Calculated properties

nickel monoaluminide (110) deposited on dimolybdenum nitride (101) (anti-anatase type)
functional: r²SCAN+rVV10
interfacial separation: 1.63 angstrom

Zr3Se (No. 62), dilute F on the Se site
functional: r2SCAN meta-GGA
dissolution energy at saturation: 1.79 eV
volume change of the host lattice: -0.9 Å³ per solute atom

LiH (No. 225), Cu in an interstitial position, at the allowed chemical potentials that minimize its formation energy
functional: r²SCAN with HSE06 band edges
formation energy in the +1 charge state with the Fermi level at the valence band maximum: -0.80 eV
formation energy in the 0 charge state with the Fermi level at the valence band maximum: 3.14 eV

bixbyite In2O3, Si on the In site paired with Ga on the In site
functional: r2SCAN meta-GGA
E_bind for Ga_In⁰ + Si_In⁺ → (Ga_In–Si_In)⁺ (isolated defects minus complex): 0.07 eV

Cs2CuF6 (No. 139)
functional: HSE06 hybrid DFT
calculated minimum direct energy gap: 2.18 eV

CsSnAs (No. 186), temperature: 600, bands: hse06, carriers: holes, doping: 19
functional: derived from strained cells' stresses (r²SCAN)
compressional wave speed c_L: 3.1 km s⁻¹

Ni7Ge (No. 187)
functional: r²SCAN with spin–orbit coupling
μ₀M_spin: 0.50 T

Gd5CuBi3 (No. 193)
functional: r²SCAN+rVV10
number of electrons in occupied 5d states per Gd atom: 2.3
gadolinium 5d band centre (filled states only, Fermi level at zero): -2.15 eV
number of electrons in occupied 4f states per Gd atom: 7.0
gadolinium 4f band centre (filled states only, Fermi level at zero): -5.82 eV
number of electrons in occupied 3d states per Cu atom: 9.7
copper 3d band centre (filled states only, Fermi level at zero): -3.19 eV

Sc2Pt4AlSn (No. 38)
functional: r2SCAN meta-GGA
calculated band-gap energy (incl. SOC): 0.00 eV

La6GeP2Se3 (No. 12)
functional: r²SCAN+rVV10
elastic stiffness C44: 72.7 GPa
elastic stiffness C55: 35.2 GPa
elastic stiffness C66: 30.7 GPa
elastic stiffness C15: 20.2 GPa
elastic stiffness C25: -10.3 GPa
elastic stiffness C35: -7.7 GPa

Sr2PdTiO6 (No. 14)
functional: r²SCAN shifted to the HSE06 gap
long-wavelength refractive index: 2.52
ε_inf: 6.35
optical constant n at 589 nm: 2.77
Δn (long-wavelength limit): 0.015
Δn at 589 nm: 0.023
energy at which direct absorption first reaches 1 per micrometre: 2.46 eV

L12 Cu3Au
functional: BEEF-vdW
heat of formation: 0.0 eV atom⁻¹
experiment: formation enthalpy = -28.45 kJ/mol (quoted from Orr)